Laboratory data

[experimental] EuIn4 (C2/m, Z = 4, diffraction): volume of the conventional unit cell = 545.7 Å³, or 27.29 Å³ per atom
[experimental] YbAuAl (Pnma, Z = 4, X-ray diffraction): volume of the conventional unit cell = 250.2 Å³, or 20.85 Å³ per atom
[experimental] C12H14N4NiO6 (P-1, Z = 1, 298 K, diffraction): volume of the conventional unit cell = 364.6 Å³, or 9.86 Å³ per atom
[experimental] Gd2Sn2O7 (pyrochlore, Fd-3m, Z = 8, powder, quoted from literature): volume of the conventional unit cell = 1141 Å³, or 12.97 Å³ per atom
[experimental] NbSi2 (hexagonal, P6222, Z = 3): volume of the conventional unit cell = 129.8 Å³, or 14.42 Å³ per atom
[experimental] BaBiAu (P63/mmc, 6 atoms per cell, diffraction): volume of the conventional unit cell = 191.1 Å³, or 31.84 Å³ per atom
[experimental] Cs2NaYF6 (Fm-3m, 40 atoms per cell, powder X-ray diffraction): volume of the conventional unit cell = 742.9 Å³, or 18.57 Å³ per atom
[experimental] HfNi5B2O10 (Pnma, Z = 4, diffraction): volume of the conventional unit cell = 704.1 Å³, or 9.78 Å³ per atom
[experimental] Co2SiO4 (Imma, Z = 8, diffraction): volume of the conventional unit cell = 552.9 Å³, or 9.87 Å³ per atom
[experimental] CeTl (CsCl type, Pm-3m, 2 atoms per cell, 298 K): volume of the conventional unit cell = 59 Å³, or 29.50 Å³ per atom
[experimental] Al6C3N2 (R3m, hexagonal axes, 33 atoms per cell, diffraction): volume of the conventional unit cell = 365.7 Å³, or 11.08 Å³ per atom
[experimental] Cu4As2O9 (Pnma, Z = 4, diffraction): volume of the conventional unit cell = 729.9 Å³, or 12.17 Å³ per atom
[experimental] Cs2(UO2)2(SO4)3 (P-421m, 46 atoms per cell, X-ray diffraction): volume of the conventional unit cell = 752.4 Å³, or 16.36 Å³ per atom
[experimental] BaZr4P6O24 (R-3, hexagonal axes, 105 atoms per cell, diffraction): volume of the conventional unit cell = 1550 Å³, or 14.77 Å³ per atom
[experimental] CeRhIn (Fe2P type, P-62m, 9 atoms per cell): volume of the conventional unit cell = 199.8 Å³, or 22.20 Å³ per atom
[experimental] Y (hcp, P63/mmc, 2 atoms per cell): volume of the conventional unit cell = 65.91 Å³, or 32.95 Å³ per atom
[experimental] YTlPd (P-62m, Z = 3, diffraction): volume of the conventional unit cell = 195 Å³, or 21.67 Å³ per atom
[experimental] Na3MoClO4 (P4/nmm, Z = 2, 296 K, diffraction): volume of the conventional unit cell = 300 Å³, or 16.66 Å³ per atom
[experimental] Ba3ReO5Cl2 (Cmcm, 44 atoms per cell): volume of the conventional unit cell = 924.9 Å³, or 21.02 Å³ per atom
[experimental] ThMnSe3 (Cmcm, Z = 4, 153 K): volume of the conventional unit cell = 479 Å³, or 23.95 Å³ per atom
[experimental] Mg7Si4H2O16 (Pmma, 58 atoms per cell, diffraction): volume of the conventional unit cell = 538.4 Å³, or 9.28 Å³ per atom
[experimental] NaNp3F13 (P63/mmc, Z = 4, diffraction): volume of the conventional unit cell = 920.3 Å³, or 13.53 Å³ per atom
[experimental] C5H5S3 (P212121, Z = 8, 293 K, diffraction): volume of the conventional unit cell = 1392 Å³, or 13.38 Å³ per atom
[experimental] RhSb (Pnma, Z = 4): volume of the conventional unit cell = 146.5 Å³, or 18.31 Å³ per atom
[experimental] Cs4Mg3H10 (Cmce, 68 atoms per cell, X-ray and neutron powder diffraction at ambient conditions): volume of the conventional unit cell = 1272 Å³, or 18.71 Å³ per atom
[experimental] CsCuCl3 (P6122, 30 atoms per cell): volume of the conventional unit cell = 806.3 Å³, or 26.88 Å³ per atom
[experimental] FeCr2O4 (spinel, Fd-3m, 56 atoms per cell): volume of the conventional unit cell = 588.5 Å³, or 10.51 Å³ per atom
[experimental] C2H11O8N9 (Cc, 120 atoms per cell, 100 K, diffraction): volume of the conventional unit cell = 1094 Å³, or 9.11 Å³ per atom
[experimental] CeNiZn (P-62m, Z = 3): volume of the conventional unit cell = 171.7 Å³, or 19.08 Å³ per atom
[experimental] Te2AuI (Pmma, Z = 2, diffraction): volume of the conventional unit cell = 241.9 Å³, or 30.24 Å³ per atom
[experimental] Ca5(PO4)3Cl (apatite type, P63/m, 42 atoms per cell): volume of the conventional unit cell = 540.6 Å³, or 12.87 Å³ per atom
[experimental] H8C5S2 (P21/c, 60 atoms per cell, 173 K, diffraction): volume of the conventional unit cell = 611.8 Å³, or 10.20 Å³ per atom